First-principles data

Within r2SCAN+rVV10 with HSE06 band edges, C2/m Al2O3(100) on F-43m CdS(110), fit 2 is found to have a valence offset (film less substrate) of -1.59 eV and a conduction offset (film less substrate) of 2.94 eV.
AgRhTe4 (space group #10) was studied in r2SCAN+rVV10, where its colour CIELAB (L*) equals 80, its colour CIELAB (a*) equals 1, its colour CIELAB (b*) equals 2 and its colour CIELAB (C*) equals 2.
Within r2SCAN+rVV10, Rb2Ag2PuS4 (space group #12) is found to have a magnetic moment of 0.00 μB/atom.
CsClO2 (space group #63) was studied in r2SCAN meta-GGA, where its electron density of states mass equals 0.93 m_e, its effective density of conduction states at 300 K equals 2.3e+19 per cm³, its distance to the next conduction band equals 0.18 eV, its hole mass equals 2.5 m_e, its hole density of states mass equals 2.4 m_e and its effective density of valence states at 300 K equals 9.3e+19 per cm³.
Hf4GeSi(100) (space group #97) (6.5 Å film) was studied in r2SCAN meta-GGA, where its density of states within about 0.2 eV of the Fermi level equals 0.716 states/eV per atom.
InRuO4 (space group P21/c) was studied in r2SCAN meta-GGA, where its density equals 6.61 g/cm³, its energy above competing phases equals 5 meV/atom and its cohesive energy equals 4.71 eV/atom.
Within r2SCAN meta-GGA, NbVCo2 (space group #123) is found to have a mean Bader charge (Nb) of 0.83 e, a mean Bader charge (V) of 0.90 e and a mean Bader charge (Co) of -0.87 e.
Experiment gives InSe (P63/mmc) a band gap of 1.34 eV (single crystal, 17 K, optical absorption edge). Within r2SCAN + spin-orbit coupling, β-InSe (space group #194) is found to have a r2SCAN gap with the coupling of 0.86 eV.
Hg3BeTe4 (space group #121) (temperature: 300) was studied in r2SCAN+rVV10, where its lattice thermal conductivity in its best direction at 300 K by the Boltzmann equation in r2SCAN equals 0.74 W/(m K), its mean lattice thermal conductivity with one isotope of each element at 300 K by the Boltzmann equation in r2SCAN equals 0.70 W/(m K), its share of the heat-carrying phonons' scattering that is by four-phonon collisions at 300 K by the Boltzmann equation in r2SCAN equals 34.8 %, its free path beyond which half of the heat is carried at 300 K by the Boltzmann equation in r2SCAN equals 52.5 nm, its lattice thermal conductivity along a at 300 K by the Boltzmann equation in r2SCAN equals 0.74 W/(m K) and its lattice thermal conductivity along b at 300 K by the Boltzmann equation in r2SCAN equals 0.74 W/(m K).
ZrCoAs (space group #216) (+1.2% biaxial strain in the (001) plane) was studied in HSE06 hybrid DFT, where its volume equals 16.3 Å³/atom.
Within HSE06 hybrid DFT, Ta2Ru4ZnSi (space group P4/mmm) is found to have a computed band gap of 0.13 eV.
Within r2SCAN meta-GGA, the (001) surface of Y4PtS2 (space group Cmcm) (ending in S over Y and S and, on the other side, ending in Y over YPt) is found to have a mean surface energy of 1.11 J/m² and a mean tensile surface stress averaged over directions of 0.0 N/m.
Within r2SCAN meta-GGA, Mo4Cr3 (space group I4/mmm) is found to have an elongation of the equilibrium shape of 1, a flatness of the equilibrium shape of 1.1, a mean surface energy of the equilibrium shape of 2.76 J/m² and a formation energy of a 5 nm particle of 0.459 eV per atom.
Experimentally, unstrained MgCO3 (R-3c) has a volume of 9.31 Å³/atom (diffraction). calcite-type MgCO3 (+0.75% biaxial strain in the (0001) plane) was studied in DFT (PBEsol), where its volume equals 9.4 Å³/atom.
Within r2SCAN meta-GGA, Ca6GaAl (space group I4/mmm) is found to have a states at the Fermi level per eV per atom of its element (Ca 3d) of 0.60, a states at the Fermi level per eV per atom of its element (Ga 4s) of 0.046, a states at the Fermi level per eV per atom of its element (Ga 4p) of 0.58 and a states at the Fermi level per eV per atom of its element (Al 3p) of 0.69.
Within r2SCAN meta-GGA, AcPdGa (space group #187) is found to have a field gradient Vzz (Ac) of -17.2 ×10²¹ V/m², a field gradient's asymmetry (Ac) of 0.00, a field gradient Vzz (Pd) of 14.1 ×10²¹ V/m², a field gradient's asymmetry (Pd) of 0.00, a quadrupole coupling size (Pd) of 224 MHz and a highest NQR line (Pd) of 67.3 MHz.